Simulation summary

compound & symmetry & system & lab value & method & volume per atom [Å³/atom] \\
\hline
ScVIr2Sb2 & I-42d & - & - & r²SCAN & 19.5 \\
Sn2PtSe6 & P-3m1 & - & - & rVV10 & 25.1 \\
UPAs & #129 & - & - & GGA-PBEsol & 18.9 \\
L21 Ni2HfGa & - & - & volume 13.81 Å³/atom (diffraction) & r2SCAN+D4 & 13.6 \\
ordered Cd0.5Hg0.25Zn0.25Se & #46 & - & - & r²SCAN & 27.4 \\
wurtzite AlN & #186 & +0.5% uniaxial deformation along [0001] & unstrained AlN (P63mc): volume 10.43 Å³/atom (diffraction) & DFT-LDA & 10.2 \\
Nb2Mo2CN3 & P3m1 & at 4.5 GPa & - & PET-OMAD-S (machine-learned potential) & 10.2 \\
Hf2Cu2Al3 & #63 & - & - & r²SCAN & 16.1 \\
Zr32CuC31 & #221 & ISPIN = 1 & - & r²SCAN & 13.2 \\
ordered Cs0.5RbNa1.5P & #166 & - & - & GGA-PBEsol & 35.0 \\
Ti3In & #123 & - & - & rev-vdW-DF2 & 17.9 \\
K2CuF2Br2 & #12 & - & - & MACE-MPA-0 (machine-learned potential) & 23.8 \\